Simulation summary

According to an estimate of Ce³⁺'s light (PBEsol ΔSCF and a learned potential's force constants, scaled to measurement), monoclinic Sr2Hf3O8 (C2/m) has an estimated energy of Ce³⁺'s 5d-4f emission of 3.40 eV.

At the an estimate of Ce³⁺'s light (r²SCAN+U ΔSCF and a learned potential's force constants, scaled to measurement) level, perovskite CsCaH3 (Pm-3m) shows an estimated energy of Ce³⁺'s 5d-4f emission of 2.14 eV.

At the an estimate of Ce³⁺'s light (PBEsol ΔSCF and a learned potential's force constants, scaled to measurement) level, monoclinic Lu2Zr2O7 (C2/m) shows an estimated energy of Ce³⁺'s 5d-4f emission of 3.12 eV.

According to an estimate of Ce³⁺'s light (r²SCAN+U ΔSCF and a learned potential's force constants, scaled to measurement), CaGd2Mg2Si3O12 (I41/acd) has an estimated energy of Ce³⁺'s 5d-4f emission of 2.04 eV.

According to an estimate of Ce³⁺'s light (PBEsol ΔSCF and a learned potential's force constants, scaled to measurement), monoclinic LiGd2SiB3O10 (P21) has an estimated energy of Ce³⁺'s 5d-4f emission of 3.27 eV.

At the an estimate of Ce³⁺'s light (r²SCAN+U ΔSCF and a learned potential's force constants, scaled to measurement) level, monoclinic LiYSiO4 (P21/c) shows an estimated energy of Ce³⁺'s 5d-4f emission of 3.34 eV.

At the an estimate of Ce³⁺'s light (r²SCAN+U ΔSCF and a learned potential's force constants, scaled to measurement) level, K3Gd(BO3)2 (Pnma) shows an estimated energy of Ce³⁺'s 5d-4f emission of 3.49 eV.

At the an estimate of Ce³⁺'s light (r²SCAN+U ΔSCF and a learned potential's force constants, scaled to measurement) level, Gd(OH)2Cl (P21/m) shows an estimated energy of Ce³⁺'s 5d-4f emission of 3.15 eV.